Task: estimate the r2SCAN+rVV10 result for orthorhombic Rb$_{4}$Zn$_{7}$As$_{7}$ (Cmcm).
Answer: electrons per atom (filled shells, As 4p) 4.5 and band centre from the Fermi level (filled shells, As 4p) -2.46 eV

Task: estimate the B3LYP result for half-Heusler MnPtSn (F$\bar{4}$3m).
Answer: spin moment of Mn 4.35 μB
In the lab, it shows an ordered moment of 3.52 μB (cubic half-Heusler, for Mn, 2 K, powder neutron diffraction).

Task: estimate the r²SCAN result for cubic Au$_{4}$In$_{7}$Bi (P$\bar{4}$3m).
Answer: density 10.19 g/cm³, energy above competing phases 21 meV/atom, cohesive energy 2.99 eV/atom and states at Fermi level 0.29 per eV per atom

Task: estimate the HSE12 result for orthorhombic GaAl$_{3}$N$_{2}$As$_{2}$ (Cmm2).
Answer: calculated band gap 0.00 eV

Q: What does r2SCAN with HSE06 band edges give for a Fe atom occupying a Sc lattice site in thortveitite-type scandium digermanate (optimal growth conditions for forming the defect) (remark: further charges may be stable; The perfect crystal gains by a distortion that a defect or a carrier set off in another calculation, so it is probably unstable at 0 K, and these numbers are for the undistorted form)?
A: The formation energy with Fermi level at valence band top (charge +3) is -2.76 eV, the formation energy with Fermi level at valence band top (charge +2) is -2.18 eV, the formation energy with Fermi level at valence band top (charge -1) is 4.41 eV and the formation energy with Fermi level at valence band top (charge -2) is 10.93 eV.

Task: estimate the r²SCAN result for orthorhombic La$_{2}$Pd$_{3}$Sn$_{5}$ (Ibam).
Answer: mean Bader basin volume (La) 24.0 Å³, mean Bader basin volume (Pd) 22.3 Å³ and mean Bader basin volume (Sn) 24.2 Å³

Task: estimate the r2SCAN with HSE06 band edges result for an ErAs/GaAs(100) Schottky contact (remark: this method failed a lab check: a barrier's change between two contacts on one III–V crystal; this method failed a lab check: a barrier's change between two nitrides or other such compounds on Si or Ge; 4f levels left out).
Answer: electron barrier 1.05 eV and hole barrier 0.176 eV
Measurements on ErAs on GaAs find a Schottky barrier for electrons of 0.84 eV (n-type).

Task: estimate the r2SCAN+U+rVV10 result for triclinic CoTa$_{2}$F$_{12}$ (P$\bar{1}$).
Answer: hole mass within layers 15 m_e, hole density of states mass 11 m_e, effective density of valence states at 300 K 8.6e+20 per cm³, distance to the next valence band of its spin 0.00 eV and distance to the valence top of the other spin 1.06 eV

Task: estimate the Boltzmann equation in r2SCAN, with Ba's mass set to 40 result for tetragonal BaNd$_{2}$ZnS$_{5}$ (I4/mcm) (temperature: 300, mass of: Ba, mass: 40.0).
Answer: mean lattice thermal conductivity at 300 K by the Boltzmann equation in r2SCAN, with one element's mass changed 1.60 W/(m K), lattice thermal conductivity in its best direction at 300 K by the Boltzmann equation in r2SCAN, with one element's mass changed 1.60 W/(m K), lattice thermal conductivity in its worst direction at 300 K by the Boltzmann equation in r2SCAN, with one element's mass changed 1.60 W/(m K), ratio of the best direction's lattice thermal conductivity to the worst's at 300 K by the Boltzmann equation in r2SCAN, with one element's mass changed 1.00, mean lattice thermal conductivity with one isotope of each element at 300 K by the Boltzmann equation in r2SCAN, with one element's mass changed 1.61 W/(m K) and mean width of the phonons, as a share of their frequency, at 300 K by the Boltzmann equation in r2SCAN, with one element's mass changed 3.10 %

Q: What does the study of adsorption in HSE06+D4 (starting from r2SCAN's structures) give for the (120) face of monoclinic BaCr$_{4}$S$_{7}$ (P2$_{1}$/c)?
A: The adsorption energy of H by HSE06+D4 is -0.94 eV.

Q: What does r²SCAN give for cubic LaHg$_{2}$Cd (Fm$\bar{3}$m)?
A: The wavelength (dip in reflectance) is 470 nm and the reflectance (dip in reflectance) is 46 %.

Q: What does r²SCAN give for rhombohedral CdAl$_{4}$As$_{3}$PSe (R3m)?
A: The electronic permittivity by r2SCAN is 7.75.

Q: What does r²SCAN give for tetragonal Au$_{2}$CuGe (P4/mmm)?
A: The interband ε2 (0.5 eV) is 36, the interband ε2 (0.75 eV) is 53, the interband ε2 (1 eV) is 45, the interband ε2 (1.25 eV) is 41, the interband ε2 (1.5 eV) is 26 and the interband ε2 (2 eV) is 21.

Q: What does r²SCAN give for Zn2SeS (R3m) (remark: signs depend on the cell's orientation)?
A: The piezoelectric strain coefficient (d15) is -0.7 pC/N, the piezoelectric strain coefficient (d22) is -0.4 pC/N, the piezoelectric strain coefficient (d31) is -0.3 pC/N and the piezoelectric strain coefficient (d33) is 0.8 pC/N.

Task: estimate the r2SCAN+DMFT at 600 K with a fixed double counting, paramagnetic result for Ti3FeAs2 (P21/m) (double counting: fixed, bands: r2scan, kelvin: 600).
Answer: paramagnet's gap by DMFT 0.0 eV, lasting local moment by DMFT 1.63 μB and instantaneous local moment by DMFT 2.213 μB

Task: estimate the r²SCAN result for monoclinic BaSr$_{2}$Pt (Cc).
Answer: mean Bader basin volume (Ba) 41.2 Å³, mean Bader basin volume (Sr) 40.3 Å³ and mean Bader basin volume (Pt) 58.8 Å³

Q: What does r²SCAN give for trigonal SrCd$_{2}$P$_{2}$ (P$\bar{3}$m1)?
A: The field gradient Vzz (P) is -0.68 ×10²¹ V/m² and the field gradient's asymmetry (P) is 0.00.

Q: What does r²SCAN give for monoclinic NaGd(SO$_{4}$)$_{2}$ (P2$_{1}$/m)?
A: The electrons per atom (filled shells, Gd 5d) is 1.1, the band centre from the valence band top (filled shells, Gd 5d) is -4.06 eV, the electrons per atom (filled shells, Gd 4f) is 7.1, the band centre from the valence band top (filled shells, Gd 4f) is -2.72 eV, the electrons per atom (filled shells, S 3p) is 1.2 and the band centre from the valence band top (filled shells, S 3p) is -6.24 eV.

Task: estimate the r2SCAN+rVV10 result for orthorhombic RbLuCdTe$_{3}$ (Cmcm).
Answer: energy above hull 7 meV/atom, cohesive energy 3.59 eV/atom, density 6.09 g/cm³ and formation energy with spin-orbit coupling -1.201 eV/atom

Task: estimate the r2SCAN+rVV10 result for Ba2CuAl (R3m).
Answer: unscreened plasma energy of free electrons 2.76 eV, least unscreened plasma energy over polarisations 2.13 eV, lowest plasmon 7.84 eV, plasmonic quality −ε1/ε2 at 633 nm 1.1, sunlight absorbed by an opaque piece 40 % and daylight through a 10 nm film 54 %

Q: What does r2SCAN+rVV10 give for orthorhombic (HNO$_{3}$)(XeF$_{2}$) (Pnma)?
A: The formation energy is -0.58 eV/atom.

Q: What does PBEsol + spin-orbit coupling give for cubic Li$_{2}$AgPb (F$\bar{4}$3m)?
A: The resistivity at 300 K is 16.0 μΩ cm.

Task: estimate the r2SCAN+U result for hexagonal plutonium(III) fluoride (P6$_{3}$/mmc).
Answer: electrons per atom (filled shells, Pu 6d) 0.9, band centre from the valence band top (filled shells, Pu 6d) -6.21 eV, electrons per atom (filled shells, Pu 5f) 5.2, band centre from the valence band top (filled shells, Pu 5f) -0.57 eV, electrons per atom (filled shells, F 2p) 5.5 and band centre from the valence band top (filled shells, F 2p) -5.33 eV

Task: estimate the r²SCAN result for orthorhombic Sr$_{2}$ZnO$_{3}$ (Pnma) (evaluated at temperature T = 300 K).
Answer: frequency below which heat is carried (50%) 58 cm-1 and frequency below which heat is carried (90%) 168 cm-1

Task: estimate the GGA-PBEsol result for GaBN2 (P3m1) (-1% biaxial strain in the (0001) plane) (remark: without LO-TO splitting).
Answer: highest zone-center phonon 1055 cm-1

Task: estimate the r2SCAN+rVV10 result for monoclinic HgIn$_{2}$PaBr$_{6}$ (C2).
Answer: energy above hull 36 meV/atom, cohesive energy 3.30 eV/atom, density 5.85 g/cm³ and formation energy with spin-orbit coupling -1.114 eV/atom

Q: What does WC give for cubic NaSrSb (F$\bar{4}$3m)?
A: The formation energy is -0.79 eV/atom.

Task: estimate the r2SCAN+rVV10 with HSE06 band edges result for Im-3m V(100) on Ibam Na3AgO2(110) (remark: this method failed a lab check: a barrier's change between two metals on one substrate).
Answer: electron barrier 0.536 eV and hole barrier 1.76 eV

Task: estimate the a hydrogen-like model (on r2SCAN+rVV10's band mass) result for interstitial F in tetragonal Cu$_{2}$MgSnTe$_{4}$ (I$\bar{4}$2m) (remark: a hydrogen-like estimate).
Answer: defect's acceptor level, above the valence-band top 0.06 eV and defect's deepest level, from the nearer band edge 0.06 eV

Q: What does r²SCAN give for Zn substituting for Cd (site 2 of 3) in MgCd7O8 (P3m1) (1 in 21)?
A: The lattice constant a is 7.141 Å, the lattice constant c is 5.611 Å, the mean distance from the doped site to its 4 nearest neighbours is 1.999 Å and the change in volume per atom is -1.265 %.

Task: estimate the r2SCAN+rVV10 result for monoclinic Tl$_{3}$Ca$_{2}$PaSe$_{6}$ (C2/m).
Answer: mean Bader charge (Tl) 0.57 e, mean Bader charge (Ca) 1.49 e, mean Bader charge (Pa) 2.15 e and mean Bader charge (Se) -1.14 e

Task: estimate the GGA-PBEsol result for CsKSeS (P3m1).
Answer: lowest optical phonon at the zone centre (negative if imaginary) 68.00 cm⁻¹, mean electronic relative permittivity 3.501, mean lattice thermal conductivity at 300 K 0.721 W/(m K), lattice thermal conductivity across the c axis at 300 K 0.768 W/(m K), lattice thermal conductivity along the c axis at 300 K 0.626 W/(m K) and mean lattice thermal conductivity at 300 K with a single isotope of each element 0.721 W/(m K)